- Ag2HgSiS4 (Pmn21), holes: HSE06 with spin–orbit coupling maximum S²σ/τ at room temperature 6.1 ×10¹⁰ W/(m K² s), maximum S²σ/τ at 600 K 17 ×10¹⁰ W/(m K² s), maximum S²σ/τ at 900 K 27 ×10¹⁰ W/(m K² s)
- BaAgSF (P4/nmm), N on S's site, in the growth that favours it most: r²SCAN with HSE06 band edges defect formation energy at the valence band maximum (q = +1) 4.25 eV, defect formation energy at the valence band maximum (q = 0) 4.70 eV, defect formation energy at the valence band maximum (q = -1) 6.09 eV
- La3Ir7Zn2 (R-3m): DFT-r2SCAN G 67.6 GPa, modulus of elasticity 181 GPa, Poisson's ratio 0.34, density ρ 14.4 g/cm³, B 183 GPa, universal anisotropy index (5G_V/G<sub>R</sub> + K<sub>V</sub>/K<sub>R</sub> − 6) 0.39
- Ni<sub>8</sub>Co<sub>3</sub>Fe (P-31m, no. 162): DFT-r2SCAN logarithmic volume derivative of the magnetic moment 0.51, B 218 GPa
- Zn<sub>4</sub>ScCa<sub>3</sub> (P4/mmm, no. 123): DFT-r2SCAN n(Sc 3d) per atom summed over filled states 2.2, occupied Sc 3d band centre relative to E<sub>F</sub> -1.41 eV, n(Zn 3d) per atom summed over filled states 10, occupied Zn 3d band centre relative to E<sub>F</sub> -7.19 eV
- InCuPdZr (P-43m, no. 215): DFT-r2SCAN electronic density of states near the Fermi level (within about 0.4 eV) 0.385 states/eV per atom
- ZnCuNiY (R3m, no. 160): DFT-r2SCAN formation energy from the elements -0.32 eV atom⁻¹
- CrCsS<sub>2</sub>O<sub>8</sub> (P-3, no. 147): DFT-r2SCAN net magnetic moment μ 0.25 μB per atom; vs observed: saturation moment per atom = 0.25 μB (powder, 1.8 K, magnetisation against field)
- Cu<sub>6</sub>Ca<sub>2</sub>P<sub>5</sub> (I4/mmm, no. 139): DFT-r2SCAN K<sub>0</sub> 107 GPa
- potassium hexabromoselenate (Fm-3m, no. 225): r²SCAN+rVV10 (remark: has imaginary modes; without LO-TO splitting) highest Γ-point phonon frequency 224 cm^-1
- Ca2Ag12Al5 (R-3m): DFT-r2SCAN absorption cross section per particle volume (C<sub>abs</sub>/V) for a small sphere immersed in water, 400 to 700 nm 21 μm²/μm³, absorption cross section per particle volume (C<sub>abs</sub>/V) for a small sphere immersed in water, 700 to 1350 nm 2.6 μm²/μm³
- BeCu2PbTe4 (Ama2): DFT-HSE06 (remark: doubtful: it includes the strain energy of another functional's geometry) relative energy vs. I-4 ordering 22.06 meV atom⁻¹
- D022 Pd<sub>3</sub>Ta, [100] axis strained uniaxially by +3.6%: PET-MAD-S 1.6 (machine-learned potential) lowest q = 0 optical phonon frequency ν<sub>opt</sub> (minus sign if imaginary) 108.5 cm^-1
- Sc2FeCo3 (R-3m): DFT-PBEsol v<sub>t</sub> (polycrystal) 2.993 km s⁻¹, Debye temperature Θ<sub>D</sub> from the average sound velocity 420.4 K
- CoCu<sub>4</sub>Ge<sub>2</sub>S<sub>7</sub> (C2, no. 5): DFT-r2SCAN stiffness coefficient c<sub>46</sub> -1.8 GPa
- NaPuO3 (Pnma): DFT-r2SCAN energy above the hull (EAH) 66 meV atom⁻¹, cohesive energy E<sub>c</sub> 5.30 eV atom⁻¹, density ρ 7.63 g/cm³, formation energy with SOC -2.805 eV atom⁻¹